r2SCAN gives monoclinic wolframite-type CuWO4 a rms displacement at 298 K (O, a) of 0.081 Å, a rms displacement at 298 K (O, b) of 0.077 Å and a rms displacement at 298 K (O, c) of 0.083 Å.
r2SCAN+rVV10 gives triclinic C9H13AgBr2N4S (P-1, no. 2) an energy above hull of 214 meV/atom, a cohesive energy of 4.39 eV/atom and a density of 2.22 g/cm³.
Measurements on TiB2 (P6/mmm) find a volume of 8.59 Å³/atom (diffraction). r2SCAN predicts that AlB2-type TiB2 has a volume of 8.5 Å³/atom.
r2SCAN shifted to the HSE06 gap gives rhombohedral GdGaF6 (R-3, no. 148) an onset of direct absorption at 1 per μm of 9.20 eV, a theoretical onset above band gap of 0.25 eV, an onset of direct absorption at 10 per μm of 10.29 eV, a direct absorption at 589 nm of 0.00 per μm and an efficiency of an ideal solar cell 0.5 μm thick by direct absorption of 0.0 %.
r2SCAN+rVV10 predicts that triclinic C10H14Cd2Cl4CuN4O8 (P-1, no. 2) has an other spins edge below the valence band top of 0.38 eV and an other spins edge above the conduction band bottom of 0.37 eV.
r2SCAN+rVV10 gives orthorhombic BiCuTe2 (Pnma, no. 62) an elastic constant (C11) of 68.5 GPa, an elastic constant (C12) of 21.7 GPa, an elastic constant (C13) of 28.1 GPa, an elastic constant (C22) of 78.0 GPa, an elastic constant (C23) of 37.0 GPa and an elastic constant (C33) of 56.3 GPa.
r2SCAN+U predicts that FeV5O12 (P1) has an energy above hull of 48 meV/atom and a density of 3.43 g/cm³.
PBEsol gives orthorhombic LaYSe3 (Pnma, no. 62) a bulk modulus of 57 GPa.
r2SCAN+rVV10 gives SnIrS3 (P21/m) an elastic constant (C44) of 13.3 GPa, an elastic constant (C55) of 15.6 GPa, an elastic constant (C66) of 39.8 GPa, an elastic constant (C15) of 1.9 GPa, an elastic constant (C25) of 1.0 GPa and an elastic constant (C35) of 1.6 GPa.
HSE06 predicts that tetragonal Pd5Cd (P4/mmm, no. 123) has a lowest optical phonon at the zone centre (negative if imaginary) of 64.39 cm⁻¹.
r2SCAN+rVV10 gives monoclinic Rb3BiSc2Se6 (C2/m, no. 12) a mean Bader charge (Rb) of 0.78 e, a mean Bader charge (Bi) of 1.20 e, a mean Bader charge (Sc) of 1.83 e and a mean Bader charge (Se) of -1.20 e.
r2SCAN predicts that Pb3Ga3Ge2SbO14 (P321) has an electron density of states mass of 0.53 m_e, an effective density of conduction states at 300 K of 9.6e+18 per cm³, a distance to the next conduction band of 1.75 eV, a hole mass of 2.2 m_e, a hole density of states mass of 3.0 m_e and an effective density of valence states at 300 K of 1.3e+20 per cm³.
r2SCAN + spin-orbit coupling gives conduction electrons in triclinic BiTiNbO6 (P1, no. 1) a Seebeck coefficient at 300 K (doping 1e+18 per cm³) of -550 μV/K, a Seebeck coefficient at 300 K (doping 1e+19 per cm³) of -355 μV/K, a Seebeck coefficient at 300 K (doping 1e+20 per cm³) of -184 μV/K and a Seebeck coefficient at 300 K (doping 1e+21 per cm³) of -78 μV/K.
PBEsol+DMFT predicts that D019 MoCo3 (P63/mmc, no. 194) (-1% strain applied along the [1-100] axis) has a largest lasting moment of a d shell in the paramagnet of 0.244 μB, a largest instantaneous moment of a d shell of 1.763 μB and a mass enhancement of the quasiparticles of 1.527.
r2SCAN+U predicts that tetragonal AgCuF4 (I4/mcm, no. 140) has a reflectance (450 nm) of 10 %, a reflectance (550 nm) of 9 %, a reflectance (633 nm) of 3 % and a reflectance (650 nm) of 2 %.
r2SCAN+rVV10 predicts that tetragonal Ag2HgSiTe4 (I-42m, no. 121) has a gap slope with pressure of 47.0 meV/GPa, a theoretical gap slope with log volume of -2.25 eV, a theoretical least direct gap slope with log volume of -2.25 eV and a hydrostatic bulk modulus of 47.9 GPa.
r2SCAN+rVV10 predicts that trigonal AgCu2Se2 (P-3m1, no. 164) has a mean Bader charge (Ag) of 0.25 e, a mean Bader charge (Cu) of 0.39 e and a mean Bader charge (Se) of -0.51 e.
r2SCAN+rVV10 gives tetragonal Al2SbAs (P-4m2, no. 115) an energy above hull of 37 meV/atom, a cohesive energy of 3.72 eV/atom, a density of 4.03 g/cm³ and a formation energy with spin-orbit coupling of -0.385 eV/atom.
r2SCAN predicts that tetragonal CrRh4IrGa2 (P4/mmm, no. 123) has a sizes of spin moments (with spin-orbit coupling, Cr) of 2.51 μB.
HSE06, as a correction to r2SCAN+rVV10 predicts that orthorhombic CdVO3Cl(010) surface (Pnma, no. 62) (against: InP) (remark: about 0.3 eV more on a face of like energy) has a surface ionisation energy by HSE06 of 8.51 eV and a surface electron affinity by HSE06 of 4.42 eV.
r2SCAN gives amorphous Ta59Al25Ba16 oxide (remark: a learned potential made the glass) a static dielectric constant of 13.943.
r2SCAN with HSE06 band edges gives C on As's site in ZnAs2 (P43212) (site 8b at 0.0 0.98 0.87) a transition level above valence band (0/-1) of 0.05 eV and a transition level below conduction band (0/-1) of 1.69 eV.
PBE0 gives Bi2S2Te (C2/m) (+1.5% uniaxial strain along [100], other dimensions held) a theoretical band gap of 2.23 eV.
r2SCAN predicts that SrZn(SeO4)2 (R-3) (at 300 K) has a lattice thermal conductivity of 1.2 W/(m K), an isotopically pure lattice thermal conductivity of 1.2 W/(m K), a lattice thermal conductivity in 100 nm grains of 1.1 W/(m K), a lattice thermal diffusivity of 0.50 mm²/s, an isochoric heat capacity of 2.42 MJ/(m³ K) and a heat capacity weighted anharmonic linewidth percent of frequency of 6.2.